DFT results

| formula | space group | case | functional | result | expt. |
|---|---|---|---|---|---|
| InAl2P2As | I-4m2 | +1.5% biaxial strain in the (001) plane | GFN1-xTB (tight binding) | E_strained − E_unstrained 2.221 meV/atom; mean biaxial stress (tension positive) 1.012 GPa | - |
| hexagonal Ni3Cu3Sn2 | P-6m2 | - | MACE-MPA-0 (machine-learned potential) | softest optical mode frequency at q = 0 (negative if unstable) 84.47 1/cm | - |
| monoclinic TaSnSe4 | P2/m | two-dimensional crystal, 1L nanosheet | LDA | cleavage energy 0.35 J/m^2 | - |
| hexagonal LiNiN | P-6m2 | - | r2SCAN+rVV10 | volumetric mass density 3.55 g/cc; cohesive energy Ec 3.85 eV/atom | - |
| cubic Ca3NSb | Pm-3m | - | LDA | atomic volume 21.4 Å3/atom | volume 22.87 Å³/atom (diffraction) |
| WC-type molybdenum monophosphide | - | - | PBEsol | formation energy -0.76 eV/atom | - |
| trigonal ScCuTe2 (11-20) | P3m1 | 8.5 Å slab | PET-OMat-S (machine-learned potential) | E_surf 0.36 J/m^2 | - |
| tetragonal YScN2 (110) | P4/mmm | 9.5 Å slab | MACE-MPA-0 (machine-learned potential) | E_surf 1.00 J/m^2 | - |
| rhombohedral Zr2SBr2 | R-3m | - | r2SCAN+rVV10 | volumetric mass density 5.38 g/cc; cohesive energy Ec 5.18 eV/atom; density of states at the Fermi energy 0.30 per eV per atom | - |
| tetragonal VP2O6 | I-42d | - | r2SCAN+U | volumetric mass density 2.61 g/cc | - |
| Y(CO3)(OH)·H2O | P21 | - | HSE06 | calculated min. direct gap 7.16 eV | - |
| hexagonal KCuP | P6_3/mmc | - | PET-OMAD-S (machine-learned potential) | atomic volume 22.0 Å3/atom | - |
| inverse spinel nickel(II) aluminate | Imma | - | r2SCAN+U, averaged at 300 K | average hole effective mass 1.54 m_0 | - |
| BaSrNI | P2/m | - | an independent-particle absorption spectrum (r2SCAN+rVV10, shifted to HSE06's gap) | independent-particle electronic dielectric constant 5.09; long-wavelength birefringence in the independent-particle approximation 0.043; zero-frequency IPA refractive index n(0) 2.26; variation of the optical absorption onset with polarisation 0.22 eV; calculated absorption onset relative to the band gap 0.55 eV | - |
| orthorhombic CrIrO4 | Cmmm | - | r2SCAN+U | atomic volume 10.2 Å3/atom | - |
| NaYZnSe3 | Cmcm | - | r2SCAN+rVV10 | volumetric mass density 4.68 g/cc; decomposition energy ΔEd (compound minus competing phases) 73 meV/atom; cohesive energy Ec 4.08 eV/atom | - |